First-principles data

Calculations on orthorhombic Au3Bi (Pmmn) with HISS yield a theoretical band gap of 0.00 eV.
Calculations on trigonal Ti6SiC2F6 (P-31m) with rev-vdW-DF2 yield a theoretical band gap of 0.00 eV.
Calculations on hexagonal Zn3S2Te (P63mc) with DFT (PBEsol) yield a theoretical band gap of 0.25 eV.
With GW (G0W0 from r2SCAN), we obtain for Zr2ON2 (C2/m) (start: r²SCAN) a theoretical band gap of 2.91 eV.
Calculations on NbHf2Se2Te4 (P3m1) (on the lattice of NbMo2Se2Te4) with optPBE-vdW yield a theoretical band gap of 0.00 eV.
Calculations on monoclinic IrGe (P21/c) (lattice fixed to that of IrSi) with hybrid DFT (HSE06) (remark: doubtful) yield a theoretical band gap of 0.23 eV. Measurements on unstrained IrGe (B13, MnP type, Pnma) find a band gap of 0 eV (a metal, no gap).
Calculations on monoclinic C6H5O4N3 (P21/c) with DD-RSH-CAM yield a theoretical band gap of 4.04 eV.
Calculations on GeCl4 (P21/c) with r2SCAN+rVV10 yield a theoretical band gap of 4.60 eV.
With r2SCAN+rVV10, we obtain for hexagonal AuScS2 (P63/mmc) a theoretical band gap of 1.21 eV.
With DFT (r2SCAN), we obtain for tetragonal YGe (I41/amd) a theoretical band gap of 0.00 eV. Measurements on YGe (Cmcm) find a band gap of 0 eV (metallic, no gap).
With hybrid DFT (HSE06), we obtain for tetragonal NaGaS2 (I-42d) a theoretical band gap of 3.80 eV.
With hybrid DFT (HSE06), we obtain for KCu3S2 (C2/m) a theoretical band gap of 1.53 eV. In experiments on KCu3S2 (C2/m), the band gap is 1.46 eV (powder, UV-vis absorption).
With hybrid DFT (HSE06), we obtain for tetragonal ZnSe (P42/mnm) a theoretical band gap of 2.56 eV. Experimentally, ZnSe (F-43m) has a band gap of 2.7 eV (p-type).
With DFT (r2SCAN), we obtain for BiCuSe2 (Pnma) a theoretical band gap of 0.56 eV.
With G0W0 from r2SCAN, we obtain for cubic Cs2AgBiBr6 (Fm-3m) (geometry: r2SCAN-rVV10) a theoretical band gap of 2.68 eV. In experiments on it, the band gap is 2.12 eV (cubic double perovskite, single crystal, 300 K, UV-visible absorption).
With DFT (r2SCAN), we obtain for trigonal Cs3LaU2O9 (P-3m1) a theoretical band gap of 2.05 eV.